r2SCAN predicts that TiIn2MgO6 (space group R3, no. 146) has a phonon entropy Sph(50 K) of 9 J/(mol K), a phonon entropy Sph(100 K) of 39 J/(mol K), a phonon entropy Sph(200 K) of 114 J/(mol K), a phonon entropy Sph(298 K) of 182 J/(mol K), a phonon entropy Sph(600 K) of 332 J/(mol K) and a phonon entropy Sph(1000 K) of 454 J/(mol K). r2SCAN predicts that Ga4IrZr (space group Cmcm, no. 63) has an E_above_hull of 107 meV atom⁻¹, a cohesive energy per atom of 4.52 eV/atom, an electronic DOS g(EF) of 0.32 per eV per atom, a γ_band of 4.50 mJ/(mol K²), a mass density of 9.22 g cm⁻³ and a formation energy with SOC of -0.483 eV/atom. PBEsol+DMFT predicts that Ni3Rh(0001) surface (space group P63/mmc, no. 194) (slab thickness = 8.2 Å) has a linear specific heat coefficient γ of 59.60 mJ/(mol K²). r²SCAN, harmonic gives CaAl2O4 (monocalcium aluminate) (space group Fd-3m, no. 227) a ratio of upper to lower edge energy of the lowest-energy phonon gap with the r2SCAN meta-GGA (taken as 1 if gapless) of 1.01, a zero-point vibrational energy (ZPVE) from the r2SCAN meta-GGA of 77.9 meV atom⁻¹ and a DFT (r2SCAN) vibrational entropy at T = 298 K of 101.5 J/(mol K). In experiments on CaAl2O4 (P21/c), the standard entropy is 27.25 cal/(mol K) (298 K). r2SCAN gives V8CN2 (space group C2/m, no. 12) an E_above_hull of 84 meV atom⁻¹, a cohesive energy per atom of 5.64 eV/atom, an electronic DOS g(EF) of 0.61 per eV per atom, a γ_band of 15.7 mJ/(mol K²) and a mass density of 6.02 g cm⁻³. PBEsol+DMFT gives V2Pd3Pt3 (space group Fmmm) a linear specific heat coefficient γ of 93.60 mJ/(mol K²). r2SCAN predicts that Al5IrRhLa (space group Imm2, no. 44) has an E_above_hull of 59 meV atom⁻¹, a cohesive energy per atom of 5.15 eV/atom, an electronic DOS g(EF) of 0.42 per eV per atom, a γ_band of 7.92 mJ/(mol K²), a mass density of 6.42 g cm⁻³ and a formation energy with SOC of -0.844 eV/atom. PBEsol+DMFT predicts that RuIr2Co (space group Cm) has a linear specific heat coefficient γ of 20.696 mJ/(mol K²). r2SCAN gives Rh5PdTe8 (space group F-43m, no. 216) an E_above_hull of 0.0 meV atom⁻¹, a cohesive energy per atom of 3.97 eV/atom, an electronic DOS g(EF) of 0.51 per eV per atom, a γ_band of 16.8 mJ/(mol K²), a mass density of 8.13 g cm⁻³ and a formation energy with SOC of -0.428 eV/atom. r2SCAN predicts that the CuGa2 intermetallic has a volume change relative to the constituent elements of -8.57 %, an enthalpy of formation of -22.68 kJ/mol and a ΔE vs. competing phases of -6.27 kJ/mol. r2SCAN predicts that PtMg5 (space group P-62m, no. 189) has an E_above_hull of 83 meV atom⁻¹, a cohesive energy per atom of 2.70 eV/atom, an electronic DOS g(EF) of 0.37 per eV per atom, a γ_band of 5.22 mJ/(mol K²), a mass density of 4.64 g cm⁻³ and a formation energy with SOC of -0.319 eV/atom. PBEsol+DMFT predicts that SrRuO3 (space group I4/mcm) (-1% biaxial strain in the (110) plane) has a linear specific heat coefficient γ of 36.550 mJ/(mol K²). Experiment gives SrRuO3 (Pnma) a Sommerfeld coefficient of 30 mJ/(mol K²) (from 1 to 7 K, by relaxation calorimetry, on a polycrystal).